Calculated properties

Formula	Space group	System	Theory	Remark	Result	experimental value
SbAsOS2	P21/c	-	r2SCAN meta-GGA	-	net spin moment 0.00 μ_B/atom	-
Be2VN3	P-3m1	-	r2SCAN+rVV10	-	calculated Eg 0.00 eV	-
AgSbSe2	C2/c, monoclinic	-	r2SCAN, averaged at 300 K	-	average effective mass of holes 0.75 mₑ	-
InSe	Pnnm, orthorhombic	-	DD-r2SCANH with spin-orbit coupling	-	calculated Eg 1.29 eV	InSe (phase not stated): band gap = 1.3 eV (300 K)
AcRu2As2	I4/mmm, tetragonal	-	r2SCAN+rVV10	-	volume 19.9 Å3/atom	-
cubic SrTiO3	Pm-3m	-	r2SCAN with independent particles and HSE06's gap, at 589 nm	-	Δn at 589 nm (for hν < direct Eg) 0.000; n at 589 nm (for ħω < direct Eg) 2.32	-
rock-salt YS	-	+2% uniaxial strain along [110]	WC	-	average DOS within approximately ±0.2 eV of the Fermi level 0.435 states/eV per atom; average vF 8.929 10⁵ m/s; directionally averaged bare plasma frequency 6.899 eV; directionally averaged resistivity–mean free path product 9.885 10⁻¹⁶ Ω m²	-
Cs2CuP	Cmcm, orthorhombic	-	r2SCAN meta-GGA	-	net spin moment 0.00 μ_B/atom	-
KBOS	Cmc21	-	r2SCAN+rVV10	-	ρ 2.04 g cm⁻³; energy above the convex hull of competing phases 44 meV per atom; E_coh 5.06 eV per atom	-
LiMnVI6	P312	-	r2SCAN+U+rVV10	the magnetic order is undecided	highest magnetic moment on any atom 4.60 μB; magnetization 0.28 T; energy gain of the FM state over the most stable alternative spin configuration 0.0 meV per magnetic atom	-
Al2AsSb	P-4m2, tetragonal	neutral Al-on-As antisite, 32-atom cell, from the pure elements	DFT (PBEsol)	-	formation energy E_f 3.00 eV	-
Pb2MnF6	Imm2, orthorhombic	-	r2SCAN+U	-	ΔEf -2.67 eV per atom	-
TiCl3	C2/c	-	r2SCAN+U+rVV10	-	ρ 2.66 g cm⁻³; energy above the convex hull of competing phases -108 meV per atom	TiCl3 (phase not stated): density = 2.66 g/cm³ (298 K, printed as relative density)
Pb2S4O6(SO4)	C2	-	DFT (PBE)	-	net spin moment 0.00 μ_B/atom	-
CdZnSSe	R3m, rhombohedral	-	rSCAN	-	calculated Eg 1.49 eV	Cd0.5Zn0.5S0.5Se0.5 (wurtzite, P63mc): band gap = 2.43 eV (film, 300 K, optical transmission)
CrGeO3(OH)	Pm, monoclinic	-	r2SCAN meta-GGA	-	calculated Eg 2.57 eV	-